Simulation summary

At the PBEsol+DMFT level, Ti3MnPd4 (P4/mmm) (-2.4% biaxial strain in the (001) plane) shows a Sommerfeld coefficient γ of 14.144 mJ/(mol K²).
At the PBEsol+DMFT level, HfTiVTe6 (P3m1) shows a Sommerfeld coefficient γ of 26.829 mJ/(mol K²).
At the PBEsol+DMFT level, cubic CdRuPdIn (No. 216) shows a Sommerfeld coefficient γ of 6.116 mJ/(mol K²).
At the PBEsol+DMFT level, Cr3Si-type Nb$_3$Si (-1.2% biaxial strain parallel to (111)) shows a Sommerfeld coefficient γ of 13.060 mJ/(mol K²). In the lab, unstrained Nb3Si (A15, Pm-3n) shows a Sommerfeld coefficient of 24 mJ/(mol K²).
According to PBEsol+DMFT, monoclinic Nb$_6$C$_2$ON$_3$ (No. 8) (-2.4% biaxial strain parallel to (001)) has a Sommerfeld coefficient γ of 4.80 mJ/(mol K²).
At the PBEsol+DMFT level, monoclinic FeTe$_3$ (No. 11) (with the lattice vectors of TiTe$_3$) shows a Sommerfeld coefficient γ of 12.092 mJ/(mol K²).
According to PBEsol+DMFT, tetragonal Fe$_3$GaAl$_2$ (No. 123) (-1.2% biaxial strain parallel to (001)) has a Sommerfeld coefficient γ of 34.656 mJ/(mol K²).
At the PBEsol+DMFT level, Hf2Mo (Cmcm) (+1% uniaxial strain along [010]) shows a Sommerfeld coefficient γ of 8.757 mJ/(mol K²).
According to PBEsol+DMFT, hexagonal YCo$_3$B$_2$ (No. 191) has a Sommerfeld coefficient γ of 9.006 mJ/(mol K²). Experiment gives it a Sommerfeld coefficient of 13.92 mJ/(mol K²) (specific heat).
At the PBEsol+DMFT level, cubic VWMoRu (No. 216) shows a Sommerfeld coefficient γ of 11.852 mJ/(mol K²).
According to PBEsol+DMFT, the (110) surface of cubic ScRu$_2$Bi (No. 225) (9.1 Å thick film) has a Sommerfeld coefficient γ of 6.312 mJ/(mol K²).
According to PBEsol+DMFT, the (110) surface of cubic RhCoZnAl (No. 216) (6.2 Å thick film) has a Sommerfeld coefficient γ of 35.180 mJ/(mol K²).
At the PBEsol+DMFT level, NiAg7 (Fmmm) shows a Sommerfeld coefficient γ of 11.200 mJ/(mol K²).
At the PBEsol+DMFT level, monoclinic PtV$_2$S$_2$Se$_4$ (No. 12) shows a Sommerfeld coefficient γ of 5.940 mJ/(mol K²).
According to PBEsol+DMFT, PdCoO$_2$ delafossite (uniaxial strain ∥ [0001]: -2%) has a Sommerfeld coefficient γ of 1.356 mJ/(mol K²). Experiment gives unstrained PdCoO2 (R-3m) a Sommerfeld coefficient of 1.28 mJ/(mol K²).
According to PBEsol+DMFT, GdTiO3 (P63/mmc) has a Sommerfeld coefficient γ of 25.410 mJ/(mol K²).